Computed values

MgY2GeO6 [R-3] was studied in DFT-r2SCAN, where its CBM effective mass equals 2.41 m0.

Within PET-OMat-S (machine-learned potential), Ag₅ZnAs [P4/mmm] is found to have a mean atomic volume of 18.8 Å^3/atom.

Within DFT-PBEsol, RhGa2 [I4/mcm] is found to have a ρ_calc of 8.598 g/cm^3, a mean nearest-neighbor separation of 2.564 angstrom, a unit-cell edge length a of 5.835 angstrom, a lattice parameter c of 5.499 angstrom and a mean bond length between the Ga site and its 15 nearest neighbours of 2.999 angstrom.

C₁₆H₁₀HgN₄O₂ [P1̄] was studied in r2SCAN+rVV10, where its mean atomic volume equals 10.1 Å^3/atom. As measured, it has a volume of 10.44 Å³/atom (85 K, diffraction).

C₅H₇N₁₁O₆ [P1̄] was studied in r2SCAN+rVV10, where its CBM effective mass equals 5.40 m0.

Na₃PaNp₂Se₆ [C2/m] was studied in r2SCAN+rVV10, where its E above hull equals 17 meV atom⁻¹, its cohesive energy equals 4.67 eV atom⁻¹, its ρ_calc equals 6.58 g/cm^3 and its formation energy E_f calculated with spin–orbit coupling (SOC) equals -1.614 eV atom⁻¹.

Ta₄Nb₃Sn [P4/mmm] was studied in DFT-r2SCAN, where its unscreened Drude plasma energy equals 4.52 eV, its minimum principal-axis bare plasma energy ħω_p,min equals 4.38 eV, its energy of the lowest-lying plasmon equals 20.64 eV, its localised surface plasmon Q factor (−ε_1/ε_2) for 633 nm light equals 0.16, its total solar absorptance of an opaque surface equals 39 % and its visible light transmission (VLT) through a 10 nm film equals 22 %.

Within DFT-PBEsol, NiPtCu8 [P4/m] (remark: doubtful) is found to have a density of electronic states g(E) within roughly 0.2 eV on either side of the Fermi level of 0.455 states/eV per atom.

Within DFT-r2SCAN, Zr₃NbGa₂C₂ [P3m1] is found to have a stiffness matrix element C11 of 275 GPa, a stiffness matrix element C12 of 71.2 GPa, a stiffness matrix element C13 of 95.2 GPa, a stiffness matrix element C33 of 243 GPa, a stiffness matrix element C44 of 104 GPa and a stiffness matrix element C14 of -0.6 GPa.

Nb₆V [C2/m] was studied in DFT-r2SCAN, where its mean bond length between the V site and its 8 nearest neighbours equals 2.779 angstrom.

Within DFT-r2SCAN, TlSc(CO₃)₂ [C2/c] is found to have an n-type DOS effective mass of 2.7 m0, a N_c at room temperature of 1.1e+20 cm^-3, an energy offset of the second conduction band from the first of 0.06 eV, a hole effective mass m_h* of 4.0 m0, a density-of-states mass m_d* for holes of 8.1 m0 and a valence band effective density of states N_v at room temperature of 5.8e+20 cm^-3.

Within PET-MAD-S 1.6 (machine-learned potential), strontium chromate [I4₁/amd] is found to have a min. optical phonon freq. at Γ (imag. as negative) of 53.18 cm-1.